Simulation summary

According to PBEsol, CaCuSe$_{2}$ (P4/mmm, tetragonal) (remark: without LO-TO splitting) has a highest optical phonon frequency at Γ of 246 cm-1.

At the r²SCAN, static, by perturbation theory level, Li$_{2}$SO$_{4}$·H$_{2}$O (P2$_{1}$, monoclinic) shows a largest zero-frequency second-harmonic coefficient d for co-polarized fields of 0.26 pm/V and a static Kurtz–Perry effective NLO coefficient d$_{KP}$ of 0.19 pm/V.

As measured, Al (Fm-3m) has a C44 of 28.4 GPa (cubic, single crystal), a plasma energy of 15 eV, a product of resistivity and mean free path of 7.6 10⁻¹⁶ Ω m² (single crystal, by Fuchs' model, residual resistivity against thickness), a Poisson's ratio of 0.33 (cast), a longitudinal speed of sound of 6.26 km/s (polycrystal, 293 K) and a transverse speed of sound of 3.04 km/s (polycrystal, 295 K). According to AM05, alpha-aluminium has an elastic tensor component C$_{44}$ of 43.98 GPa, a Drude plasma energy ħω_p averaged over directions of 12.49 eV, a direction-averaged ρλ of 4.987 10⁻¹⁶ Ω m², a Voigt-Reuss-Hill Poisson ratio ν$_{VRH}$ of 0.307, a longitudinal sound speed in the polycrystalline material of 7.007 km/s and a polycrystalline shear wave velocity of 3.696 km/s.

At the PBEsol level, VPdSi (P4/nmm, tetragonal) shows a volume per atom of 14.1 Å³/atom.

At the r²SCAN+rVV10 level, NaAg$_{3}$Sc$_{4}$S$_{8}$ (P$\bar{3}$m1, trigonal) shows a volume per atom of 19.2 Å³/atom.

According to HSEsol, PdSe$_{2}$Br$_{6}$ (C2/m, monoclinic) has a volume per atom of 35.2 Å³/atom.

At the r2SCAN level, RbGdHgS$_{3}$ (Cmcm, orthorhombic) shows a maximum local magnetic moment of 6.96 Bohr magnetons, a magnetization of 0.00 T and an energetic preference for ferromagnetism over the lowest-lying alternative ordering of -2 meV per magnetic atom.

According to PBEsol, CsAu (Pm-3m) (+0.5% biaxial strain in the (001) plane) has a G$_{VRH}$ of 8.18 GPa, an isotropic Young's modulus in the Voigt–Reuss–Hill (VRH) scheme of 20.79 GPa, an E(ε) − E(0) of 0.038 meV per atom, a ⟨σ$_{∥}$⟩ (tension positive) of 0.107 GPa and a Voigt-Reuss-Hill Poisson ratio ν$_{VRH}$ of 0.270.